DFT results

| formula | symmetry | theory | constant-pressure heat capacity C_p at room temperature computed with the r2SCAN functional [J/(mol K)] | observed |
|---|---|---|---|---|
| Zr₅Sb₃O | P6₃/mcm | r²SCAN, quasi-harmonic to first order, at constant pressure, with the electrons' part, if any | 219.6 | - |
| PtGe2 | Pnnm | r²SCAN, quasi-harmonic to first order, at constant pressure, with the electrons' part, if any | 74.1 | - |
| Hf-Ni compound HfNi₅ | F4̄3m | r²SCAN, quasi-harmonic to first order, at constant pressure, with the electrons' part, if any | 144.6 | - |
| CdAl₃₀SiSb₃₂ | P4̄2m | r²SCAN+rVV10, quasi-harmonic to first order, at constant pressure, with the electrons' part, if any | 1466 | - |
| vanadium arsenide (VAs) | Cmcm | r²SCAN, quasi-harmonic to first order, at constant pressure, with the electrons' part, if any | 46.8 | - |
| Zn₂GeS₄ | I4̄2m | r²SCAN+rVV10, quasi-harmonic to first order, at constant pressure, with the electrons' part, if any | 156.1 | - |
| rhenium aluminum silicide (Re₂Al₃Si) | P4mm | r²SCAN, quasi-harmonic to first order, at constant pressure, with the electrons' part, if any | 134.4 | - |
| BaB₂C₁₆ | Cmmm | r²SCAN, quasi-harmonic to first order, at constant pressure, with the electrons' part, if any | 184 | - |
| orthorhombic platinum monogermanide (PtGe) | - | r²SCAN, quasi-harmonic to first order, at constant pressure, with the electrons' part, if any | 49.4 | - |
| ZrO2 | P42/nmc | r²SCAN, quasi-harmonic to first order, at constant pressure, with the electrons' part, if any | 57.9 | heat capacity 51.6 J/(mol K) (tetragonal, ceramic, 298 K) |
| YNbN2 | R3m | r²SCAN, quasi-harmonic to first order, at constant pressure, with the electrons' part, if any | 77.2 | - |
| L12 Ni₃Ge | Pm3̄m | r²SCAN, quasi-harmonic to first order, at constant pressure, with the electrons' part, if any | 96.0 | - |
| double perovskite LiBa₂ReO₆ | - | r²SCAN, quasi-harmonic to first order, at constant pressure, with the electrons' part, if any | 207 | - |
| Mg-Hf-Ni-Ga compound Mg₃HfNi₈Ga₄ | Pmmm | r²SCAN, quasi-harmonic to first order, at constant pressure, with the electrons' part, if any | 389 | - |
| aluminum arsenate (AlAsO4) | Cmmm | r²SCAN, quasi-harmonic to first order, at constant pressure, with the electrons' part, if any | 97.8 | - |
| Mg2Pd5 | C2/m | r²SCAN, quasi-harmonic to first order, at constant pressure, with the electrons' part, if any | 172.2 | - |
| calcium dysprosium scandium selenide (CaDyScSe₄) | P2/m | r²SCAN, quasi-harmonic to first order, at constant pressure, with the electrons' part, if any | 168.7 | - |
| scrutinyite-type tin dioxide (SnO2) | - | r²SCAN, quasi-harmonic to first order, at constant pressure, with the electrons' part, if any | 55.5 | SnO2 (P42/mnm): heat capacity 52.59 J/(mol K) (298.15 K, evaluated compilation) |
| Ti₂GeSi₃ | Pmma | r²SCAN, quasi-harmonic to first order, at constant pressure, with the electrons' part, if any | 132.6 | - |
| monoclinic hafnium oxide (HfO2) | - | r²SCAN, quasi-harmonic to first order, at constant pressure, with the electrons' part, if any | 57.3 | heat capacity 60.3 J/(mol K) (298.15 K, evaluated compilation) |
| cobalt telluride (Co₅Te₈) | P3̄m1 | r²SCAN, quasi-harmonic to first order, at constant pressure, with the electrons' part, if any | 316 | - |
| LiTi4N5 | I4/m | r²SCAN, quasi-harmonic to first order, at constant pressure, with the electrons' part, if any | 186 | - |
| calcium magnesium oxide (CaMg₁₅O₁₆) | Cmmm | r²SCAN, quasi-harmonic to first order, at constant pressure, with the electrons' part, if any | 611 | - |
| Cu-Sn compound Cu₃Sn | P6₃/mmc | r²SCAN, quasi-harmonic to first order, at constant pressure, with the electrons' part, if any | 100.8 | Cu3Sn (phase not stated): heat capacity 101 J/(mol K) (298 K) |